Computed values

We ran PET-OMat-S (machine-learned potential) on the lead calcium sulfide PbCaS₂ (R3̄m, #166) and found that its E_f is -1.33 eV atom⁻¹.
We ran r2SCAN meta-GGA on F1 Rh1 S1 (P2₁/c, #14) and found that its E_f is -1.13 eV atom⁻¹.
We ran r2SCAN+rVV10 on the cadmium titanium oxide Cd₃Ti₂O₇ (Cmc2₁, #36) and found that its E_f is -2.36 eV atom⁻¹.
We ran r2SCAN meta-GGA on Sr4Mg3 (I4/mmm) and found that its E_f is -0.01 eV atom⁻¹.
We ran r2SCAN+rVV10 on RbLuZnSe3 (Cmcm) and found that its E_f is -1.59 eV atom⁻¹.
We ran HSE06+D3 on hexagonal NbB₂ and found that its E_f is -0.88 eV atom⁻¹. In experiments on it, the formation enthalpy is -181 kJ/mol, or -0.625 eV/atom (298 K, direct synthesis calorimetry).
When Co₂AuAl₃ intermetallic (P4/mmm, #123) is calculated with r2SCAN meta-GGA, the E_f is -0.44 eV atom⁻¹.
We ran r2SCAN meta-GGA on ZnGa12Al7 (R-3) and found that its E_f is 0.12 eV atom⁻¹.
When the lithium gallium selenide LiGaSe₂ (P4̄m2, #115) is calculated with SevenNet-l3i5 (machine-learned potential), the E_f is -0.90 eV atom⁻¹.
We ran r2SCAN+rVV10 on Cs5H3Br2 (C2/m) and found that its E_f is -0.97 eV atom⁻¹.
We ran r2SCAN+rVV10 on MoCoPd3P5 (Pbca) and found that its E_f is -0.41 eV atom⁻¹.
We ran r2SCAN+rVV10 on the cesium nickel chromium selenide Cs₂NiCrSe₄ (C2/c, #15) and found that its E_f is -0.91 eV atom⁻¹.
We ran r2SCAN+rVV10 on Rb4ScPu3S8 (R-3m) and found that its E_f is -1.96 eV atom⁻¹.
We ran AM05 on Li2BaGeSTeSe2 (Cm) and found that its E_f is -1.14 eV atom⁻¹.
When Ba3 Bi2 O9 Te1 (P3̄c1, #165) is calculated with revPBE+D3, the E_f is -1.94 eV atom⁻¹.
When Al1 In3 Sc1 Te6 Y1 (C2, #5) (C2 ordering, 47% unlike pairs) is calculated with BEEF-vdW (remark: doubtful: it includes the strain energy of another functional's geometry), the E_f is -0.68 eV atom⁻¹.
When La₆Ni₂₃ intermetallic (Fm3̄m, #225) is calculated with r2SCAN meta-GGA, the E_f is -0.17 eV atom⁻¹.
When Mn8FeCoGa2 (P-1) is calculated with r2SCAN meta-GGA (remark: doubtful: it includes the strain energy of another functional's geometry), the E_f is 0.28 eV atom⁻¹.
When Fr2 Rb6 Se1 Te3 (Fmm2, #42) is calculated with HSE06 hybrid DFT, the E_f is -1.10 eV atom⁻¹.
We ran GGA-PBEsol on Ti₂Co₃RhIn₂ intermetallic (P4/nmm, #129) and found that its E_f is -0.38 eV atom⁻¹.
We ran r2SCAN meta-GGA on Y₂IrCu₂ intermetallic (C2/m, #12) and found that its E_f is -0.45 eV atom⁻¹.
When the strontium lanthanum zinc oxide SrLa₂ZnO₅ (I4/mcm, #140) is calculated with r2SCAN meta-GGA, the E_f is -3.04 eV atom⁻¹.
We ran r2SCAN meta-GGA on CoPtPd2Si4 (Pm) and found that its E_f is -0.55 eV atom⁻¹.
We ran r2SCAN meta-GGA on C1 Ge1 Ta2 (P6₃/mmc, #194) and found that its E_f is -0.54 eV atom⁻¹.